Calculated properties

K₄CdSb₂ (space group #166) by DFT (PBEsol) -> minimum optical phonon frequency ω_min at the Γ point (imaginary modes negative) 25.13 cm-1
CdSc₂O₄ (space group #82) by SevenNet-l3i5 (machine-learned potential) -> minimum optical phonon frequency ω_min at the Γ point (imaginary modes negative) 120.0 cm-1
Ca₃HfTi₂O₉ (space group #164) by MACE-MPA-0 (machine-learned potential) -> minimum optical phonon frequency ω_min at the Γ point (imaginary modes negative) -179.2 cm-1
rock salt barium sulfide, under biaxial strain of -2.4% in the (110) plane by DFT (PBEsol) -> minimum optical phonon frequency ω_min at the Γ point (imaginary modes negative) 141.3 cm-1, orientationally averaged electronic relative permittivity ε_r,∞ 5.146, mean long-wavelength refractive index 2.269; vs measured: unstrained BaS (Fm-3m): refractive index 2.155 (at 589 nm); unstrained BaS (rock-salt, Fm-3m): electronic permittivity 4.64
ScInGaN₃ (space group #156) by PET-OMat-S+D3(BJ) (machine-learned potential) -> minimum optical phonon frequency ω_min at the Γ point (imaginary modes negative) 108.4 cm-1
diplatinum silicide (space group #139), under 2.5 GPa by DFT (PBEsol) -> minimum optical phonon frequency ω_min at the Γ point (imaginary modes negative) 142.0 cm-1
Ti₂NbRu₃ (space group #123) by PET-OMAD-S (machine-learned potential) -> minimum optical phonon frequency ω_min at the Γ point (imaginary modes negative) 103.6 cm-1
GeSi₇ (space group #35) by GFN1-xTB (tight binding) -> minimum optical phonon frequency ω_min at the Γ point (imaginary modes negative) 86.84 cm-1
NbRuRhGa (space group #99) by PET-OMat-S (machine-learned potential) -> minimum optical phonon frequency ω_min at the Γ point (imaginary modes negative) 111.1 cm-1
D022 titanium trialuminide, under 9 GPa by EAM (force field) (remark: doubtful: it relaxed to a cell whose proportions differ from the given one's by over 8%) -> minimum optical phonon frequency ω_min at the Γ point (imaginary modes negative) 246.8 cm-1
W₂RhAl₅ (space group #123) by DFT (PBEsol) -> minimum optical phonon frequency ω_min at the Γ point (imaginary modes negative) 82.29 cm-1, basal-plane ρ_e-ph at 300 K 55.39 μΩ·cm, c-axis resistivity due to electron-phonon scattering at 300 K 75.62 μΩ·cm, electron-phonon coupling constant λ 0.625, electron MFP at 300 K 2.905 nm
Al₂AsSb (space group #115), [001] axis strained uniaxially by -1.2% by DFT (PBEsol) -> minimum optical phonon frequency ω_min at the Γ point (imaginary modes negative) 72.43 cm-1, direction-averaged lattice contribution to the thermal conductivity at 300 K 35.46 W/m-K, basal-plane (⊥ c) lattice thermal conductivity at T = 300 K 37.68 W/m-K, lattice thermal conductivity parallel to c (300 K) 31.03 W/m-K, κ_l,avg (300 K, no isotope scattering) 36.04 W/m-K
BiScInN₃ (space group #107) by PET-MAD-S 1.6 (machine-learned potential) -> minimum optical phonon frequency ω_min at the Γ point (imaginary modes negative) 86.41 cm-1
cubic sodium molybdate by PET-OMAD-S (machine-learned potential) -> minimum optical phonon frequency ω_min at the Γ point (imaginary modes negative) 110.6 cm-1, direction-averaged lattice contribution to the thermal conductivity at 300 K 2.352 W/m-K, κ_l,avg (300 K, no isotope scattering) 2.407 W/m-K
α-lithium aluminate (space group #166) by DFT (PBEsol) -> minimum optical phonon frequency ω_min at the Γ point (imaginary modes negative) 256.6 cm-1, orientationally averaged electronic relative permittivity ε_r,∞ 3.113, direction-averaged lattice contribution to the thermal conductivity at 300 K 24.19 W/m-K, basal-plane (⊥ c) lattice thermal conductivity at T = 300 K 31.24 W/m-K, lattice thermal conductivity parallel to c (300 K) 10.08 W/m-K, κ_l,avg (300 K, no isotope scattering) 25.20 W/m-K; vs measured: LiAlO2 (P41212): thermal conductivity 13.5 W/(m K) (300 K, experimental value quoted from Ortiz et al.)
TiTaCo6 (space group P-6m2) by EAM (force field) -> minimum optical phonon frequency ω_min at the Γ point (imaginary modes negative) 97.67 cm-1
Y₂GaAl₃N₆ (space group #8) by MACE-MPA-0 (machine-learned potential) -> minimum optical phonon frequency ω_min at the Γ point (imaginary modes negative) 88.90 cm-1
TaNb₂WB₄ (space group #160) by PET-OMAD-S (machine-learned potential) -> minimum optical phonon frequency ω_min at the Γ point (imaginary modes negative) 107.2 cm-1
wurtzite ZnS (space group P63mc), +2.25% biaxial strain in the (0001) plane by DFT (PBEsol) -> minimum optical phonon frequency ω_min at the Γ point (imaginary modes negative) 69.13 cm-1
boron nitride (space group #187) by rev-vdW-DF2 -> minimum optical phonon frequency ω_min at the Γ point (imaginary modes negative) 50.86 cm-1, lattice thermal conductivity parallel to c (300 K) 5.870 W/m-K; vs measured: BN (P63/mmc): thermal conductivity 4.8 W/(m K) (along c, 295 K, time-domain thermoreflectance)
zinc germanium nitride (space group #166) by RPBE -> minimum optical phonon frequency ω_min at the Γ point (imaginary modes negative) 73.64 cm-1
antiperovskite Ti₃InC by DFT (LDA) -> minimum optical phonon frequency ω_min at the Γ point (imaginary modes negative) 170.5 cm-1
AgSn3 (space group P-6m2) by DFT (PBEsol) -> minimum optical phonon frequency ω_min at the Γ point (imaginary modes negative) 23.86 cm-1
NbMoRuC (space group P-6m2) by DFT (PBEsol) -> minimum optical phonon frequency ω_min at the Γ point (imaginary modes negative) 58.96 cm-1, basal-plane ρ_e-ph at 300 K 30.84 μΩ·cm, c-axis resistivity due to electron-phonon scattering at 300 K 53.84 μΩ·cm, electron-phonon coupling constant λ 0.729, electron MFP at 300 K 2.917 nm
B2 MgAg, under biaxial strain of +4.5% in the (001) plane by PBE+D3(BJ) (remark: doubtful: the k-mesh, or the interpolation on it, may be too coarse) -> minimum optical phonon frequency ω_min at the Γ point (imaginary modes negative) 193.8 cm-1
TaSbS₂ (space group #187) by PET-OMat-S (machine-learned potential) -> minimum optical phonon frequency ω_min at the Γ point (imaginary modes negative) 47.86 cm-1
anatase titanium dioxide (space group #141), under biaxial strain of +2% in the (001) plane by DFT (PBEsol) -> minimum optical phonon frequency ω_min at the Γ point (imaginary modes negative) 97.52 cm-1, orientationally averaged electronic relative permittivity ε_r,∞ 6.785, mean long-wavelength refractive index 2.605, Δn (n_e − n_o) -0.091; vs measured: unstrained TiO2 (anatase, I41/amd): electronic permittivity 6.25 (at 600 nm), refractive index 2.52 (powder, pigment), size of the birefringence 0.073 (at 589 nm, uniaxial negative)
vanadium monoselenide (space group #194), cell parameters taken from NiSe by DFT (PBE) (remark: doubtful) -> minimum optical phonon frequency ω_min at the Γ point (imaginary modes negative) 217.6 cm-1
HfSiC₂ (space group #156) by SevenNet-l3i5+D3(BJ) (machine-learned potential) -> minimum optical phonon frequency ω_min at the Γ point (imaginary modes negative) 138.7 cm-1
marcasite-type iron diselenide (space group #58), [001] axis strained uniaxially by -1% by DFT (PBEsol) -> minimum optical phonon frequency ω_min at the Γ point (imaginary modes negative) 148.8 cm-1, direction-averaged lattice contribution to the thermal conductivity at 300 K 31.04 W/m-K, κ_l,avg (300 K, no isotope scattering) 36.92 W/m-K; vs measured: unstrained FeSe2 (Pnnm): thermal conductivity 7.96 W/(m K) (polycrystal, 99.7% dense, 300 K, less the electrons' part, laser flash)
Hf₂TiCN₂ (space group #164) by DFT (r2SCAN) -> minimum optical phonon frequency ω_min at the Γ point (imaginary modes negative) 116.3 cm-1
Hf₂TaWN₂ (space group #99) by PET-OMat-S (machine-learned potential) -> minimum optical phonon frequency ω_min at the Γ point (imaginary modes negative) 68.99 cm-1